HgP2 (space group I4122) | HSE06 hybrid DFT | computed energy band gap: 0.00 eV
CsRbTlBr3 (space group P21/m) | HSE06 hybrid DFT | computed energy band gap: 4.08 eV
dimolybdenum boride (space group Fddd) | r2SCAN meta-GGA | computed energy band gap: 0.00 eV [observed: Mo2B (I4/mcm): band gap 0 eV (a metal, no gap)]
Nb4Se3S5 (space group P3m1) | HISS | computed energy band gap: 0.00 eV
RbSrBr2Cl (space group Cmcm) | HSE06 hybrid DFT | computed energy band gap: 5.84 eV
TaPt5 (space group Cmmm), (1 0 0) surface plane, 9.8 Å thin film | HSE12 | computed energy band gap: 0.00 eV
Zr2TaPt (space group P4/mmm) | r2SCAN meta-GGA | computed energy band gap: 0.00 eV
Mn2Ag2AsS6 (space group C2/m), ordered, space group C2/m, 56% unlike pairs | HSE06 hybrid DFT | computed energy band gap: 0.00 eV
Sr2CeThN4 (space group P2/m) | HSE06 hybrid DFT | computed energy band gap: 1.81 eV
ordered ZnS0.625Se0.25Te0.125 (space group P3m1), (0001) plane strained biaxially by +1.5%, remaining dimensions unchanged | HSE06 hybrid DFT | computed energy band gap: 1.20 eV
Hf3TiRu2Pt2Sb4 (space group C2) | HSE06 hybrid DFT | computed energy band gap: 1.57 eV
NaRuF6 (space group R-3), -1% biaxial strain in the (0001) plane | r2SCANh | computed energy band gap: 3.24 eV
Al2WO6 (space group P-31m) | DFT-LDA | computed energy band gap: 2.40 eV
C15H14BrNO (space group P-1) | r2SCAN+rVV10 | computed energy band gap: 3.63 eV
ZnGa4ON4 (space group R3m) | r2SCAN meta-GGA | computed energy band gap: 1.61 eV
Ce2(CN2)NBr (space group Cmmm) | HSE06 hybrid DFT | computed energy band gap: 1.95 eV
FeCoNiAl (space group F-43m) | HSE06 hybrid DFT | computed energy band gap: 0.00 eV
ordered Pt2Sn0.5Ge0.5 (space group C2/c) | HSE06 hybrid DFT | computed energy band gap: 0.00 eV
CsSmO2 (space group R-3m) | r2SCAN meta-GGA | computed energy band gap: 0.00 eV
ordered ScAgAl0.5Ga0.5 (space group Amm2) | HSE06 hybrid DFT | computed energy band gap: 0.00 eV
MgMn3O7 (space group R-3) | HSE06 hybrid DFT | computed energy band gap: 3.62 eV
WAlO4 (space group P21/c) | HSE06 hybrid DFT (remark: doubtful: a missing or small moment may come from starting with too little spin, or none) | computed energy band gap: 0.00 eV
La2GaSi2 (space group P4/mbm) | LDA (VWN) | computed energy band gap: 0.00 eV
Tl5AuCl8 (space group I-4) | r2SCAN+rVV10 | computed energy band gap: 0.52 eV